DFT results

Zn$_{11}$CdS$_{2}$Se$_{10}$ (space group P1, triclinic), closely spaced impurity pair; HISS; computed widest gap near the Fermi level: 2.797 eV; computed gap between filled and empty levels: 2.797 eV
hexagonal La$_{2}$O$_{3}$, complex of a La vacancy and Hf substituting for La (V$_{La}$–Hf$_{La}$); DFT-HSE06 (remark: the host may rearrange around v_La(0)); binding energy (positive if they attract) (Fermi level at the host's own trapped hole's level): 0.53 eV
Bi2Se (space group P-3m1), (0001) surface, ending in Bi over Bi and Se; r2SCAN+rVV10; outer atoms move out from slab middle (Bi): 0.05 Å
CaMnSiO$_{5}$ (space group C2/c, monoclinic); B3LYP; net moment: 0.0 μB per atom
SrTiO3 (space group Imma), Ti 2p core level, reference: titanium, in space group 194; DFT-r2SCAN; binding energy from the valence band top: 455.41 eV; binding energy shift: 1.61 eV; initial state part of the shift: -0.16 eV; screening part of the shift: 1.77 eV
Ti$_{6}$GaSi (space group P$\bar{6}$m2, hexagonal); DFT-r2SCAN; bulk modulus: 133 GPa
Zr$_{2}$NiGe$_{2}$ (space group C2/m, monoclinic); DFT-r2SCAN; net moment: 0.0 μB per atom
AgIrF5 (space group C2/c); DFT-HSE06; sizes of the largest moments within atomic spheres (Ir): 0.52 μB
L12 UIr$_{3}$; DFT-r2SCAN; field gradient Vzz (U): 0.00 ×10²¹ V/m²
Hg4STe3 (space group P-43m), -1.5% biaxial strain in the (001) plane; DFT-r2SCAN; energy relative to the unstrained cell: 1.719 meV/atom; mean in-plane stress, positive in tension: -0.573 GPa
Ba$_{2}$EuCmO$_{6}$ (space group Fm$\bar{3}$m, cubic); DFT-r2SCAN; effective density of valence states at 300 K: 2.1e+20 per cm³; distance to the next valence band of its spin: 0.01 eV; distance to the valence top of the other spin: 1.16 eV
MgCo$_{4}$Ga$_{5}$ (space group P4/mmm, tetragonal); DFT-r2SCAN; mean Bader basin volume (Mg): 6.5 Å³; mean Bader basin volume (Co): 12.1 Å³; mean Bader basin volume (Ga): 14.9 Å³
Y2Ga3 (space group I4/mmm); G0W0 from r2SCAN; lifetime of electrons at 2 eV by G0W0: 4.6 fs; inelastic mean free path of electrons at 2 eV by G0W0: 2.4 nm; inelastic mean free path of electrons at 5 eV by G0W0: 0.7 nm; lifetime of holes at 2 eV by G0W0: 5.0 fs; inelastic mean free path of holes at 2 eV by G0W0: 2.6 nm
melt-quenched amorphous Fe–Co–B (68 at.% Fe, 19 at.% Co and 13 at.% B); DFT-r2SCAN (remark: a learned potential made the glass; some cells are partly ordered); density: 7.67 g/cm³
Sn$_{2}$O(C$_{4}$O$_{4}$)·H$_{2}$O (space group C2/m, monoclinic); r2SCAN+rVV10; shear modulus: 15.9 GPa; Young's modulus: 41.7 GPa; Poisson ratio: 0.31; density: 3.71 g/cm³; hydrostatic bulk modulus: 28.4 GPa; universal anisotropy index: 3.3
Rb$_{4}$BiPu$_{3}$O$_{12}$ (space group I4/mmm, tetragonal); r2SCAN shifted to the HSE06 gap; computed onset above band gap: 0.08 eV; onset of direct absorption at 10 per μm: 2.52 eV; direct absorption at 589 nm: 3.4 per μm; efficiency of an ideal solar cell 0.5 μm thick by direct absorption: 20.6 %
Ag$_{2}$CdGeTe$_{2}$Se$_{2}$ (space group Fmm2, orthorhombic); r2SCAN+rVV10; mean phonon frequency: 117 cm-1; Debye temperature of the mean phonon frequency: 224 K; widest phonon gap: 43 cm-1; zero point energy: 21.7 meV/atom; isochoric specific heat at 298 K: 0.237 J/(g K)
Ba$_{3}$Bi$_{2}$O$_{8}$ (space group R$\bar{3}$m, rhombohedral); DFT-r2SCAN; electron density of states mass: 0.39 m_e; effective density of conduction states at 300 K: 6.1e+18 per cm³; distance to the next conduction band: 0.48 eV; hole mass: 1.6 m_e; hole density of states mass: 2.2 m_e; effective density of valence states at 300 K: 8.4e+19 per cm³
SnPb5Se3TeS2 (space group Cm); DFT-PBEsol (remark: doubtful: the gap is so narrow that the bands may be inverted); hole mass (harmonic mean over directions): 0.165 m_e
stannite Cu$_{2}$CdGeTe$_{4}$; r2SCAN+rVV10; states at Fermi level with spin-orbit coupling: 0.007 per eV per atom
La$_{3}$YSc$_{4}$O$_{12}$ (space group Pm, monoclinic), p-type transport; HSE06 with spin–orbit coupling; Seebeck coefficient at 600 K (doping 1e+18 per cm³): 789 μV/K; Seebeck coefficient at 600 K (doping 1e+19 per cm³): 591 μV/K; Seebeck coefficient at 600 K (doping 1e+20 per cm³): 394 μV/K; Seebeck coefficient at 600 K (doping 1e+21 per cm³): 204 μV/K
β′-AgZn (space group Pm-3m); DFT-r2SCAN; energy of formation: 0.0 eV per atom [experiment: formation enthalpy -0.068 eV/atom]
Ge$_{4}$Se$_{9}$ (space group Pca2$_{1}$, orthorhombic), Sb substituting for Se (Sb$_{Se}$), Wyckoff site 4a, x = 0.15, y = 0.34, z = 0.48; DFT-HSE06; zero phonon line (hole capture at charge -1): 1.73 eV; relaxation energy (hole capture at charge -1): 0.30 eV; mean phonon energy (hole capture at charge -1): 26 meV; classical barrier to nonradiative capture (hole capture at charge -1): 1.73 eV; emission peak if radiative (hole capture at charge -1): 1.43 eV; emission width at 300 K (hole capture at charge -1): 0.30 eV
RaGeAs$_{2}$ (space group C2/c, monoclinic); HSE06+D3; computed band gap: 1.2 eV
CsRbCd8P4Bi2 (space group C2/m); DFT-PBEsol; volume: 28 Å³ per atom
Pt$_{2}$Pd$_{3}$ (space group I4/mmm, tetragonal); DFT-r2SCAN; lowest optical phonon at the zone centre (negative if imaginary): 65.12 cm⁻¹
Ba$_{2}$NiPt$_{3}$Sb$_{4}$ (space group P$\bar{4}$m2, tetragonal); DFT-r2SCAN; density: 9.77 g/cm³
Hf2V3Ru (space group R-3m); DFT-r2SCAN; energy of formation: -0.3 eV per atom
Sr2EuCu2GaO7 (space group Ima2); DFT-r2SCAN; vibrational free energy (50 K): 53 meV/atom; vibrational free energy (100 K): 51 meV/atom; vibrational free energy (200 K): 40 meV/atom; vibrational free energy (298 K): 19 meV/atom; vibrational free energy (600 K): -82 meV/atom; vibrational free energy (1000 K): -273 meV/atom
anatase TiO2 (space group I41/amd), Nb on Ti's site next to a vacancy of Ti; DFT-HSE06 (remark: the host may rearrange around Nb_Ti–v_Ti(+2); another spin is within 0.1 eV); net spin moment (charge +2): 3 μB
Cu$_{3}$Co$_{3}$Te$_{8}$ (space group R$\bar{3}$m, rhombohedral); DFT-r2SCAN; field gradient Vzz (Co): -2.62 ×10²¹ V/m²; field gradient's asymmetry (Co): 0.02; quadrupole coupling size (Co): 26.6 MHz; highest NQR line (Co): 5.71 MHz
gamma-InSe (space group R3m, rhombohedral), applied [1$\bar{1}$00]–[0001] shear of +4.5%; DFT (LDA); computed band gap: 0.2 eV [experiment: unstrained InSe (R3m): band gap 1.35 eV (at an unstated temperature, from exciton peaks in transmission)]